Calculated properties

## trigonal Ge<sub>5</sub>Si<sub>2</sub>C (#156)
WC results
calculated band gap: 0.0 eV

## monoclinic SrHfS<sub>3</sub> (#11)
r2SCAN results
energy above hull: 65 meV/atom
cohesive energy: 5.44 eV/atom
density: 5.02 g/cm³
formation energy with spin-orbit coupling: -2.030 eV/atom

## La4Ga2O (I4/mmm)
SevenNet-0 (machine-learned potential) results
elastic constant C44: 4.30 GPa
Poisson's ratio (Hill average): 0.408
longitudinal speed of sound in a polycrystal: 3.599 km/s
transverse speed of sound in a polycrystal: 1.420 km/s
elastic Debye temperature: 158.0 K

## GeAs4Se7 (P-3m1), holes
HSE06 + SOC results
Seebeck coefficient at 300 K (doping 1e+18 per cm³): 591 μV/K
Seebeck coefficient at 300 K (doping 1e+19 per cm³): 393 μV/K
Seebeck coefficient at 300 K (doping 1e+20 per cm³): 201 μV/K

## Sc2PdGe (P21/m)
r2SCAN results
elastic constant (C44): 69.3 GPa
elastic constant (C55): 41.9 GPa
elastic constant (C66): 76.6 GPa
elastic constant (C15): 16.0 GPa
elastic constant (C25): 2.5 GPa
elastic constant (C35): -6.3 GPa

## Pd5Ag3 (Cmmm), +1.6% uniaxial strain along [010], other dimensions held
rMS-RPBEl results
density of states within about 0.2 eV of the Fermi level: 0.815 states/eV per atom
energy relative to the unstrained cell: 2.154 meV/atom
uniaxial stress, positive in tension: 2.829 GPa

## monoclinic BeMg<sub>3</sub>SeTe<sub>2</sub>S (#8)
PBEsol0 results
calculated band gap: 2.9 eV

## C10H6Br2CuI4N2 (P-1)
r²SCAN+D3(BJ) results
lattice constant a: 6.618 Å
lattice constant b: 8.509 Å
lattice constant c: 8.634 Å
density: 3.311 g/cm³
mean distance to the nearest neighbour: 1.454 Å
expt.: a = 6.698, b = 8.585, c = 8.669 Å (single crystal, 293 K, single-crystal X-ray diffraction, on the paper's own axes)

## monoclinic FeAu<sub>3</sub>O<sub>6</sub> (#12), evaluated at temperature T = 300 K
r²SCAN+U results
median free path (heat carriers): 55 nm
median speed (heat carriers): 2.7 km/s
median lifetime (heat carriers): 19 ps

## monoclinic AgAlTeS(0 1 0) slab (#9), outermost layer Ag, subsurface Te, from the bulk band edges
HSE06 results
surface ionization energy: 6.0 eV